Compound	Space group	Case	Method	Result
NiPd2	I4/mmm	-	r2SCAN	density 11.03 g/cm³; energy above competing phases 4 meV/atom; cohesive energy 4.30 eV/atom; states at Fermi level 0.84 per eV per atom
B4PAs2Sb	R3m	-	GFN1-xTB (tight binding)	lowest optical phonon at the zone centre (negative if imaginary) 77.89 cm⁻¹
TiGe2O6	P4_2/mnm	temperature: 300	HSE06	lattice thermal conductivity in its best direction at 300 K by the Boltzmann equation in HSE06 21.52 W/(m K); mean lattice thermal conductivity with one isotope of each element at 300 K by the Boltzmann equation in HSE06 18.35 W/(m K); share of the heat-carrying phonons' scattering that is by four-phonon collisions at 300 K by the Boltzmann equation in HSE06 4.1 %; free path beyond which half of the heat is carried at 300 K by the Boltzmann equation in HSE06 48.7 nm; lattice thermal conductivity along a at 300 K by the Boltzmann equation in HSE06 16.20 W/(m K); lattice thermal conductivity along b at 300 K by the Boltzmann equation in HSE06 16.20 W/(m K)
ZnBe3Se4	R3m	-	HSE06	calculated least direct gap 3.93 eV
C20H28Cd3N2O20	P-1	-	r²SCAN+rVV10	electron mass (at 4° from [1−10]) 3.0 m_e; electron mass (at 5° from [110]) 7.4 m_e
TaMoNiAl	F-43m	-	PBEsol	volume 14 Å³/atom
Sr3(BO3)P	P6_3/mmc	-	an estimate of Ce³⁺'s light (r²SCAN+U ΔSCF and a learned potential's force constants)	estimated Stokes shift of Ce³⁺ 0.11 eV; estimated width of each of Ce³⁺'s two emission bands at 300 K 133 meV
BaCrF5	C2/c	-	r²SCAN+U	mean spins with what they induce (Cr) 3 μB
ScNi2Ge	P63/mmc	-	r2SCAN	wavelength (dip in reflectance) 390 nm; reflectance (dip in reflectance) 39 %
lithium hexafluorohafnate	P-31m	9 GPa	G0W0+BSE	binding energy of the lowest direct exciton 3.029 eV; energy of the lowest bright exciton 10.07 eV; refractive index at 589 nm with excitons 1.507
boron carbide	Cm	hydrogen on the carbon site, crystallographic site 2a located at 0.57, 0, 0.92	r²SCAN with HSE06 band edges	emission width at 300 K (electron capture at charge 0) 0.53 eV
CuAu(101) bonded to SnO(001)	-	-	r²SCAN+rVV10	spacing 2.30 Å
CaCu3Ni4O12	Im-3	-	r²SCAN+U	field gradient Vzz (Ca) 0.00 ×10²¹ V/m²; field gradient Vzz (Cu) -12.4 ×10²¹ V/m²; field gradient's asymmetry (Cu) 0.15; quadrupole coupling size (Cu) 66.2 MHz; highest NQR line (Cu) 33.2 MHz; field gradient Vzz (Ni) -1.68 ×10²¹ V/m²
Ag4CuCl7	Cm	-	r²SCAN+U+rVV10	electrons per atom (filled shells, Ag 4d) 9.8; band centre from the Fermi level (filled shells, Ag 4d) -2.46 eV; electrons per atom (filled shells, Cu 3d) 9.4; band centre from the Fermi level (filled shells, Cu 3d) -3.85 eV; electrons per atom (filled shells, Cl 3p) 5.5; band centre from the Fermi level (filled shells, Cl 3p) -3.05 eV
Sc3SbN2	P6_3/mmc	-	r2SCAN	volume 15 Å³/atom
In2GaCrO6	R3	-	r²SCAN + spin-orbit coupling	magnetic anisotropy constant 0.017 MJ/m³; magnetic anisotropy energy 0.012 meV per magnetic atom; spin magnetisation 0.32 T